Simulation summary

crystal  symmetry  case  experimental value  method  remark  result
coesite (SiO₂)  -  V_O defect, site 8f at 0.23 0.35 0.67  -  DD-RSH-CAM  further charges may be stable  (2+/0) defect level above the top of the valence band 5.40 eV; (2+/0) defect level below the bottom of the conduction band 5.11 eV
SrNi5Ge2  Immm  -  -  DFT-r2SCAN  -  shortest Ni–Ge distance 2.28 Å; shortest Sr–Ge distance 3.05 Å
CePdIn4  Cmcm  (110) surface, 4.4 Å film  -  DFT-r2SCAN  -  magnetization M 0.21 μB per atom
monoclinic CdV₂O₆  C2/m, #12  n-type carriers  -  r²SCAN with spin–orbit coupling  -  900 K Seebeck coefficient when doped to 1e+18 carriers per cubic centimeter -848 μV K⁻¹; 900 K Seebeck coefficient when doped to 1e+19 carriers per cubic centimeter -649 μV K⁻¹; 900 K Seebeck coefficient when doped to 1e+20 carriers per cubic centimeter -451 μV K⁻¹; 900 K Seebeck coefficient when doped to 1e+21 carriers per cubic centimeter -254 μV K⁻¹
tetragonal Ba₂In  I4/mcm, #140  -  -  DFT-PBEsol  -  lowest optical phonon frequency at Γ (imaginary shown as negative) -48.97 1/cm
tetragonal La₈GeSb₅  I4̄, #82  -  -  r²SCAN+rVV10  -  ħω_p 1.96 eV; rms Fermi velocity ⟨v_F²⟩^(1/2) 2.11 ×10⁵ m/s; product of electrical resistivity ρ and carrier mean free path λ 28.3 ×10⁻¹⁶ Ω m²; smallest principal plasma frequency 1.68 eV; largest intraband plasma frequency 2.09 eV; ρ × λ (best axis) 25.2 ×10⁻¹⁶ Ω m²
hexagonal SnTaS₂  P6₃/mmc, #194  -  volume 20.49 Å³/atom (diffraction)  DFT-r2SCAN  -  volume per atom 21.0 Å³/atom
orthorhombic CaAg₄Ge₂  Cmmm, #65  -  -  DFT-r2SCAN  -  spectral width of the hyperbolic regime 0.00 eV; average interband ε₂ between 800 and 2500 nm 22
K2CuMnCl5  Cmc21  -  -  r²SCAN+U+rVV10  -  ΔE_f -1.68 eV per atom
tetragonal Sc₄Ni₃Cu  P4/mmm, #123  -  -  DFT-r2SCAN  -  absorption cross section per unit volume of a small sphere in water from 400 to 700 nm 22 μm²/μm³; absorption cross section per unit volume of a small sphere in water from 700 to 1350 nm 8.7 μm²/μm³
TiVInC  P63mc  -  -  DFT-r2SCAN  -  stiffness matrix element C11 275 GPa; stiffness matrix element C12 49.1 GPa; stiffness matrix element C13 89.9 GPa; stiffness matrix element C33 260 GPa; stiffness matrix element C44 105 GPa
orthorhombic ordered Sr₀.₅Ca₀.₅ZrO₃  Cmmm, #65  hole-type charge carriers  -  HSE06 with spin–orbit coupling  -  maximum power factor divided by relaxation time at 300 K 17 ×10¹⁰ W/(m K² s); maximum power factor divided by relaxation time at 600 K 52 ×10¹⁰ W/(m K² s); maximum power factor divided by relaxation time at 900 K 74 ×10¹⁰ W/(m K² s)
Ni₃In₂S₂ shandite  -  -  -  DFT-r2SCAN  -  centre of gravity of the occupied S 3p states with respect to the Fermi energy -4.81 eV
Rb2PaI5Br  I4mm  -  -  r²SCAN+rVV10  -  CBM effective mass 16.00 mₑ
δ′-SrSiO3  P21/c  holes  -  r²SCAN with spin–orbit coupling  The holes are so heavy that they may hop rather than move in bands, which the calculation assumes  maximum power factor divided by relaxation time at 300 K 7.1 ×10¹⁰ W/(m K² s); maximum power factor divided by relaxation time at 600 K 6.7 ×10¹⁰ W/(m K² s); maximum power factor divided by relaxation time at 900 K 6.1 ×10¹⁰ W/(m K² s)
trigonal AcUZrS₆  P3̄1c, #163  -  -  r²SCAN+rVV10  -  CBM effective mass 7.00 mₑ